How well do first-principles methods describe tetragonal YPO4?

Lattice constant a. Calculations give 6.876 Å with r2SCAN+rVV10, 6.944 Å with rVV10, 6.871 Å with r2SCAN0, 6.904 Å with revPBE+D3, 7.013 Å with vdW-DF2, 6.903 Å with r2SCAN, 6.935 Å with revTPSS, 6.91 Å with HSE06, 6.892 Å with r2SCANh, 6.91 Å with PBE0, 7.045 Å with revPBE, 6.975 Å with PBE, 6.883 Å with PBEsol and 6.899 Å with vdW-DF3-opt2. In the lab it is 6.88 Å (xenotime, natural mineral) and 6.89 Å (xenotime).

Thermal expansion at 300 K. Calculations give 4.626 10⁻⁶/K with PBEsol, 4.663 10⁻⁶/K with PET-OMAD-S (machine-learned potential), 4.4 10⁻⁶/K with PBEsol, quasi-harmonic to first order and 4.476 10⁻⁶/K with r2SCAN. Measurements give 6.2 10⁻⁶/K (zircon, 293 to 1273 K, dilatometer), 5.4 10⁻⁶/K (xenotime, high-temperature XRD) and 5.7 10⁻⁶/K (zircon, 298 to 1273 K, dilatometer).

Lattice thermal conductivity at 300 K. Calculations give 7 W/(m K) with Slack's formula on r2SCAN's elastic constants, 15.27 W/(m K) with PET-OMAD-S (machine-learned potential), 17 W/(m K) with r2SCAN, 15.72 W/(m K) with PBEsol, 17.2 W/(m K) with Boltzmann equation in r2SCAN and 16.43 W/(m K) with Boltzmann equation in PET-MAD, on a structure that the potential relaxed and DFT didn't, by the Boltzmann equation in a learned potential. Measurements give 12.02 W/(m K) (thermal conductivity, polycrystal, 98% dense, 293 K, from thermal diffusivity and specific heat).

Density. Calculations give 4.42 g/cm³ with LDA, 4.29 g/cm³ with r2SCAN+D4, 4.25 g/cm³ with r2SCAN, 4.29 g/cm³ with r2SCAN+rVV10, 4.292 g/cm³ with PBEsol, 4.145 g/cm³ with PBE, 4.25 g/cm³ with HSE06 and 4.31 g/cm³ with r2SCAN0. Measurements give 4.31 g/cm³ and 4.307 g/cm³ (xenotime, 298 K).

Highest zone-center phonon (calculated without LO-TO splitting). Calculations give 1010 cm⁻¹ with PET-OMat, harmonic, on a structure that the potential relaxed and DFT didn't, 1057 cm⁻¹ with r2SCAN, 1062 cm⁻¹ with r2SCAN+rVV10, 1074 cm⁻¹ with HSE06, 1027 cm⁻¹ with PET-OMAD-S (machine-learned potential), 1060 cm⁻¹ with LDA, 990 cm⁻¹ with rVV10, 1090 cm⁻¹ with HSE06+D3, 1028 cm⁻¹ with PET-OMAD, harmonic, on a structure that the potential relaxed and DFT didn't, 1031 cm⁻¹ with PBEsol, 1074 cm⁻¹ with PBE0, 1027 cm⁻¹ with revPBE+D3, 1010 cm⁻¹ with PBE and 1057 cm⁻¹ with r2SCAN, harmonic. In the lab it is 1058 cm⁻¹ (Raman) and 1056 cm⁻¹ (295 K, micro-Raman).

Band gap. Calculations give 9.61 eV with evGW0, 7.54 eV with mBJ, 8.60 eV with PBE0, on the r2SCAN structure, 5.97 eV with optB86b-vdW, 9.23 eV with G₀W₀@r2SCAN, on the r2SCAN structure, 7.94 eV with HSE06+D3, 6.04 eV with revPBE+D3, 6.59 eV with r2SCAN, 5.90 eV with PBE, 5.90 eV with LDA, 6.94 eV with r2SCAN with its own U and V, on the r2SCAN structure, 9.25 eV with GW (G₀W₀@r2SCAN), 8.60 eV with PBE0 and 5.96 eV with PBEsol. Measurements give 8.55 eV (optical gap, powder, 7 K, exciton peak in VUV luminescence excitation spectrum) and 8.1 eV.

Heat capacity at 300 K. Calculations give 100.6 J/(K mol YPO4) with PBEsol, 99 J/(K mol YPO4) with r2SCAN, quasi-harmonic to first order, at constant pressure, with the electrons' part, if any, 100.8 J/(K mol YPO4) with PBEsol, quasi-harmonic to first order, at constant pressure, with the electrons' part, if any, 101.2 J/(K mol YPO4) with PET-OMAD-S (machine-learned potential) and 98.94 J/(K mol YPO4) with r2SCAN. In the lab it is 99.24 J/(mol K) (heat capacity, 298.15 K, experimental value quoted from Gavrichev et al. 2010).

Entropy at 300 K. Calculations give 93.6 J/(K mol YPO4) with PBEsol, 94.68 J/(K mol YPO4) with PET-OMAD-S (machine-learned potential) and 90.84 J/(K mol YPO4) with r2SCAN. In the lab it is 93.84 J/(mol K) (standard entropy, 298.15 K, experimental value quoted from Gavrichev et al. 2010).

Lattice constant c. Calculations give 6.008 Å with PBE0, 6.026 Å with r2SCAN, 6.006 Å with HSE06, 6.071 Å with BEEF-vdW, 6.165 Å with vdW-DF2, 6.017 Å with r2SCAN+D3, 6.101 Å with rVV10, 5.961 Å with LDA, 6.055 Å with PBE, 6.042 Å with optB86b-vdW, 6.006 Å with PBEsol, 6.059 Å with B3LYP, 5.973 Å with HSEsol and 6.052 Å with revPBE+D3. In the lab it is 6.03 Å (xenotime), 5.98 Å (xenotime, zircon type) and 5.982 Å.

Volume. Calculations give 11.95 Å³/atom with PBE0, 12.27 Å³/atom with PBE, 11.98 Å³/atom with vdW-DF3-opt2, 11.97 Å³/atom with r2SCAN, 11.5 Å³/atom with LDA, 11.86 Å³/atom with r2SCAN+D3, 12.63 Å³/atom with vdW-DF2, 12.37 Å³/atom with MACE-MPA-0 (machine-learned potential), 11.7 Å³/atom with HSE06+D3, 11.87 Å³/atom with rSCAN, 12.56 Å³/atom with revPBE, 11.96 Å³/atom with HSE06, 11.86 Å³/atom with PBEsol and 12.03 Å³/atom with rev-vdW-DF2. Experiment gives 11.87 Å³/atom (diffraction) and 11.90 Å³/atom (diffraction).